- takedaite (tricalcium borate) (Ca3(BO3)2): PBEsol, quasi-harmonic to first order, at constant pressure, with the electrons' part, if any heat capacity at constant pressure at 300 K by PBEsol 194 J/(mol K); vs observed: heat capacity 187.8 J/(mol K) (298 K)
- Eu$_{2}$Cu$_{3}$Ag$_{6}$In$_{8}$ (space group R$\bar{3}$m): PBEsol, quasi-harmonic to first order, at constant pressure, with the electrons' part, if any heat capacity at constant pressure at 300 K by PBEsol 490 J/(mol K)
- ScCo$_{2}$B$_{2}$ (space group I4/mmm): PBEsol, quasi-harmonic to first order, at constant pressure, with the electrons' part, if any heat capacity at constant pressure at 300 K by PBEsol 99.5 J/(mol K)
- Pm$_{3}$Er (space group P6$_{3}$/mmc): PBEsol, quasi-harmonic to first order, at constant pressure, with the electrons' part, if any heat capacity at constant pressure at 300 K by PBEsol 103.6 J/(mol K)
- α-terbium metaborate (TbB3O6): PBEsol, quasi-harmonic to first order, at constant pressure, with the electrons' part, if any heat capacity at constant pressure at 300 K by PBEsol 145 J/(mol K)
- Y$_{2}$Al$_{2}$Sn$_{3}$ (space group C2/m): PBEsol, quasi-harmonic to first order, at constant pressure, with the electrons' part, if any heat capacity at constant pressure at 300 K by PBEsol 171.5 J/(mol K)
- β-dimagnesium silicide (Mg2Si): PBEsol, quasi-harmonic to first order, at constant pressure, with the electrons' part, if any heat capacity at constant pressure at 300 K by PBEsol 69.0 J/(mol K); vs observed: heat capacity 68.01 J/(mol K) (300 K)
- scheelite-type BaMoO4 (space group I41/a): PBEsol, quasi-harmonic to first order, at constant pressure, with the electrons' part, if any heat capacity at constant pressure at 300 K by PBEsol 118.2 J/(mol K); vs observed: heat capacity 114.7 J/(mol K) (298 K)
- zircon-type yttrium orthoarsenate (YAsO4) (space group I4$_{1}$/amd): PBEsol, quasi-harmonic to first order, at constant pressure, with the electrons' part, if any heat capacity at constant pressure at 300 K by PBEsol 111.6 J/(mol K); vs observed: heat capacity 120.75 J/(mol K) (single crystal, 298.15 K)
- cadmium aluminum sulfide (CdAl$_{2}$S$_{4}$) (space group Imma): PBEsol, quasi-harmonic to first order, at constant pressure, with the electrons' part, if any heat capacity at constant pressure at 300 K by PBEsol 151.9 J/(mol K)
- WMn$_{3}$Al$_{4}$Si$_{4}$ (space group P4/nmm): PBEsol, quasi-harmonic to first order, at constant pressure, with the electrons' part, if any heat capacity at constant pressure at 300 K by PBEsol 257 J/(mol K)
- m-lanthanum orthoniobate (LaNbO4): PBEsol, quasi-harmonic to first order, at constant pressure, with the electrons' part, if any heat capacity at constant pressure at 300 K by PBEsol 120.0 J/(mol K)
- Co$_{4}$Zn$_{9}$ (space group I$\bar{4}$3m): PBEsol, quasi-harmonic to first order, at constant pressure, with the electrons' part, if any heat capacity at constant pressure at 300 K by PBEsol 318 J/(mol K)